At the r²SCAN level, Pb3IrLa5 [P6_3/mcm] shows a net spin moment of 0.00 μB/atom.

At the HSE level, CuZnGeSi2As5 [Cm] shows a theoretical bandgap of 0.00 eV.

At the rev-vdW-DF2 level, SiHCl [P21/m] shows a net spin moment of 0.00 μB/atom.

At the GGA-PBE level, Au2Mn [Cmmm] shows an atomic volume of 17.8 Å³ per atom.

At the r²SCAN level, cubic ZrP shows a lowest zone-centre optical mode frequency of 310 cm-1 and a frequency of the highest optical mode at q = 0 neglecting LO–TO splitting of 310 cm-1.

According to a study of an altermagnet's splitting in HSE06 (with r2SCAN+U's k-mesh correction), MgFe3O10P2 [P2_1/c] (remark: from a coarse k-mesh) has an average altermagnetic splitting ⟨ΔE⟩ from HSE06 of 0.014 eV.

According to mBJ, Cd3S2Se [I-4m2] has a directional harmonic mean hole mass ⟨1/m_h*⟩⁻¹ of 0.515 m_0.

According to PET-OMAD-S (machine-learned potential), ordered CaSe0.5S0.5 [P4/mmm] has an incompressibility of 54 GPa.

According to r2SCAN+rVV10, BiInCs [P4/nmm] has a theoretical bandgap of 0.00 eV.

At the r2SCAN+rVV10 level, PtK2Rb2Se5 [Pmma] shows an E_f of -0.99 eV atom⁻¹.

According to r2SCAN+rVV10, Ti2O3(OH)2·2H2O [P21/m] has an atomic volume of 8.4 Å³ per atom.

At the r²SCAN level, GePoO4 [I4_1/amd] shows a net spin moment of 0.00 μB/atom.

According to rev-vdW-DF2, a 2D sheet of Sn2MoS6 [C2/m] (number of layers: 2) has a cleaving energy of 0.21 J m-2.

According to VASP (PBEsol with hybrid band edges), ZnSe with 10% ZnS, doped with 10^16 cm⁻³ N, grown at 1000 °C with anion share 0.4 has a log10 p (cm^-3) of 15.96, a log10 of the compensating charge concentration in cm⁻³ of 14.87 and a supersaturation expressed as a chemical potential difference of -0.270 eV.

According to r²SCAN, BaH2TeO2F4 [Pmn2_1] has an electronic part of the relative permittivity at the r²SCAN level of 2.68.

At the r2SCAN, from the Fermi surface level, GaBeNi2 [Fm-3m] shows an average plasma frequency of 7.17 eV.

According to GGA-PBE, Al4Ni3 [C2/m] (+1.2% biaxial strain parallel to (100)) has an electronic DOS in a window of about ±0.2 eV centered on the Fermi energy of 0.503 states/eV per atom.

At the HSEsol level, Cu2PbZrS4 [Pm] shows a theoretical bandgap of 0.74 eV.

At the PET-OMAD-S (machine-learned potential) level, C54-TiSi2 (remark: without LO-TO splitting) shows a highest optical phonon frequency at Γ of 426 cm-1.

At the r²SCAN level, pyrite-type MgTe2 shows an E_f of -0.71 eV atom⁻¹.

According to r²SCAN, W2NaO6F [Cc] has a static ε_r of 36.8.

According to GGA-PBE, ordered ZnSe0.5Te0.5 [P3m1] ((11-20) plane strained biaxially by +1.5%, remaining dimensions unchanged) has a mean distance to the closest neighbouring atom of 2.561 Å, a minimum first-shell coordination distance d_min of Te of 2.648 Å and a maximum first-shell bond length around tellurium of 2.711 Å.

At the HSE level, Pb2BiO6P [Cmc2_1] shows a theoretical minimum direct energy gap of 4.10 eV.

At the r²SCAN level, Cu2Ni4LaGe2 [Cmcm] shows a net spin moment of 0.00 μB/atom.

At the GGA-PBEsol level, ordered K0.75Li0.25F [Pm-3m] shows a mass density of 2.466 g cm⁻³, a mean distance to the closest neighbouring atom of 2.564 Å, a unit cell dimension a of 5.128 Å, a mean interatomic distance between lithium and its 6 nearest neighbouring atoms of 2.564 Å and a mean interatomic distance between potassium and its 6 nearest neighbouring atoms of 2.564 Å.

According to GGA-PBEsol, ordered Zr0.5Ti0.5N [R3m] has a phonon-limited in-plane resistivity ρ_ab at 300 K of 25.28 μΩ·cm, a 300 K lattice-scattering resistivity along c of 29.78 μΩ·cm, an electron-phonon coupling parameter of 0.488 and an electron mean free path λ (300 K) of 5.279 nm.

At the LDA level, α-Ta2C [P-3m1] shows an atomic volume of 13.4 Å³ per atom. Experimentally, it has a volume of 13.77 Å³/atom (293 K, diffraction).

At the PET-OMAD, quasi-harmonic to first order (on a structure that the potential relaxed and DFT didn't) level, α-RuP4 shows a MLIP-predicted CLTE at T = 300 K, averaged over the three axes of 5.9 ppm/K, a mean α_L (ML potential, 300–1000 K) of 6.9 ppm/K and an average Grüneisen parameter at 300 K from a machine-learning potential of 1.18.

According to r²SCAN, AlFeMn2 [P4mm] has a mass density of 6.01 g cm⁻³, an atomization energy per atom of 3.82 eV atom⁻¹ and an electronic density of states at the Fermi level N(E_F) of 0.49 per eV per atom.

According to r2SCAN+U, FeBaTeO6 [C222_1] (remark: the magnetic order is undecided) has a net spin moment of 0.44 μB/atom.

At the r2SCAN+rVV10 level, BaAcTe2 [P4/mmm] shows an E_f of -1.92 eV atom⁻¹.

At the PBEsol with the coupling to phonons level, TlTh2 [I4/mcm] shows an electronic specific heat coefficient γ of 8.85 mJ/(mol K²).